Simulation summary

The (10-10) facet of trigonal Al2TbSi2 (P-3m1) (terminated by a half-occupied layer of Tb, with AlSi beneath) was studied in r2SCAN, where its E_surf equals 1.27 J m⁻².
Within SevenNet-0 (machine-learned potential), MoW2Co (Ama2) is found to have an atomic volume of 14.8 Å^3/atom.
monoclinic Ni4La3Si2 (C2/m) was studied in r2SCAN, where its La 5d partial density of states at the Fermi level per eV per La atom equals 0.78, its La 4f partial density of states at the Fermi level per eV per La atom equals 0.094, its Ni 3d partial density of states at the Fermi level per eV per Ni atom equals 0.60 and its Si 3p partial density of states at the Fermi level per eV per Si atom equals 0.58.
tetragonal PtFe (P4/nmm) was studied in r2SCAN (remark: doubtful: it relaxed to a cell whose proportions differ from the given one's by over 8%), where its lowest zone-center optical phonon frequency (negative if imaginary) equals 80.42 cm^-1.
monoclinic SnCuTbS3 (P21/m) was studied in r2SCAN, where its DOS effective mass m_d* of the conduction band equals 1.0 mₑ, its effective density of states for electrons at room temperature equals 2.7e+19 per cm³, its E_CB2 − E_CB1 equals 0.18 eV, its m_h* equals 1.1 mₑ, its m_dh* equals 1.1 mₑ and its valence-band effective DOS at room temperature equals 2.9e+19 per cm³.
a-Zr0.7Pb0.3O1.7 was studied in r2SCAN+rVV10 (remark: a learned potential made the glass), where its glass-limit thermal conductivity at room temperature from Cahill's formula equals 0.76 W/(m·K), its high-temperature amorphous limit of thermal conductivity (Cahill–Pohl) equals 0.82 W/(m·K), its longitudinal sound velocity v_l equals 4.28 km/s and its S-wave velocity equals 2.27 km/s.
Within r2SCAN, orthorhombic GaCo2Zr6 (Immm) is found to have a Zr 4d partial density of states at the Fermi level per eV per Zr atom of 0.88, a Co 3d partial density of states at the Fermi level per eV per Co atom of 0.48, a Ga 4s partial density of states at the Fermi level per eV per Ga atom of 0.015 and a Ga 4p partial density of states at the Fermi level per eV per Ga atom of 0.19.
trigonal C7H8MnO7 (P3221) was studied in r2SCAN+rVV10, where its splitting between the top valence band and the next same-spin band equals 0.00 eV.
Within HSEsol, B20 NiSi (P213) (remark: doubtful: the average over energy may be far from the value at the Fermi level itself, and can even change the other way) is found to have a DOS within ~0.2 eV of E_F of 0.242 states/eV per atom.
Within LDA, triclinic NiCO5 (P1) (AFM ↑↓↑↓) is found to have a total magnetic moment per atom of 0.00 μB per atom.
alpha-WCl6 was studied in r2SCAN+rVV10, where its electric field gradient V_zz at W equals -0.053 ×10²¹ V/m², its η_Q(W) equals 0.00, its electric field gradient V_zz at Cl equals 9.82 ×10²¹ V/m², its η_Q(Cl) equals 0.04, its Cl quadrupolar coupling magnitude equals 19.4 MHz and its maximum chlorine nuclear quadrupole resonance (NQR) frequency equals 9.70 MHz.
When Cu3Pt (Pm-3m) is measured, a = 3.682 Å (ordered Cu3Au type). cubic Cu3Pt (Pm-3m) was studied in LAK, where its lattice parameter a equals 3.761 angstrom.
Within r2SCAN+rVV10, monoclinic PaCsOSe2 (P21/m) is found to have an electric field gradient V_zz at Cs of -4.39 ×10²¹ V/m², a η_Q(Cs) of 0.85, a Cs quadrupolar coupling magnitude of 0.364 MHz, a maximum cesium nuclear quadrupole resonance (NQR) frequency of 0.072 MHz, an electric field gradient V_zz at Pa of 11.8 ×10²¹ V/m² and a η_Q(Pa) of 0.84.
SrAg2Al2 (P4/nmm) was studied in r2SCAN, where its electric field gradient V_zz at Sr equals 1.49 ×10²¹ V/m², its η_Q(Sr) equals 0.00, its Sr quadrupolar coupling magnitude equals 11.0 MHz and its maximum strontium nuclear quadrupole resonance (NQR) frequency equals 1.83 MHz.
orthorhombic AlFeTi (Pnma) was studied in r2SCAN, where its electric field gradient V_zz at Ti equals 1.91 ×10²¹ V/m², its η_Q(Ti) equals 0.06, its Ti quadrupolar coupling magnitude equals 11.4 MHz, its maximum titanium nuclear quadrupole resonance (NQR) frequency equals 2.45 MHz, its electric field gradient V_zz at Fe equals 5.65 ×10²¹ V/m² and its η_Q(Fe) equals 0.05.
NbS2IBr (P-1) was studied in r2SCAN+D3(BJ), where its lowest zone-center optical phonon frequency (negative if imaginary) equals 63.17 cm^-1.
Experiment gives Zn2LiRbO3 (P42/mnm) a volume of 13.08 Å³/atom (diffraction). Within r2SCAN, tetragonal Zn2LiRbO3 (P42/mnm) is found to have an atomic volume of 13.0 Å^3/atom.
orthorhombic Pd5IrZr6 (Immm) was studied in r2SCAN, where its color coordinate L* equals 79, its CIE a* equals 2, its CIE b* equals 21 and its colour coordinate C* (CIELAB) equals 22.
Within r2SCAN+rVV10, a Pm-3m SrMnO3 (100)/Pnnm FeP2 (101) stack is found to have a work of separation of 2.78 J m⁻², a shortest distance across the interface of 1.63 angstrom and an interfacial dipole of 1.00 eV.
Within r2SCAN + SOC, rhombohedral Ni8ScCa3 (R3m) is found to have a magnetic anisotropy energy (MAE) of -0.0005 meV per magnetic atom and a spin magnetization of 0.09 T.
Within r2SCAN, La3Ga5GeO14 (P321) is found to have a highest frozen-ion linear electro-optic coefficient of 0.65 pm/V.
Within r2SCAN, orthorhombic RhScMgO4 (Imma) is found to have a single-axis rms displacement u_rms (Mg, 298 K) of 0.074 angstrom, a single-axis rms displacement u_rms (Sc, 298 K) of 0.070 angstrom, a single-axis rms displacement u_rms (Rh, 298 K) of 0.056 angstrom and a single-axis rms displacement u_rms (O, 298 K) of 0.072 angstrom.
monoclinic K6SI2Cl2 (C2/m) was studied in r2SCAN+rVV10 shifted to the HSE06 gap, where its refractive index extrapolated to infinite wavelength equals 1.62, its high-frequency relative permittivity equals 2.63, its index of refraction at 589 nm equals 1.66, its long-wavelength birefringence equals 0.013, its optical anisotropy Δn (589 nm) equals 0.022 and its Abbe value equals 19.
Within r2SCAN, trigonal Cu2YbLiP2 (P-3m1) is found to have a density of states at the Fermi energy including spin-orbit interaction of 0.98 per eV per atom.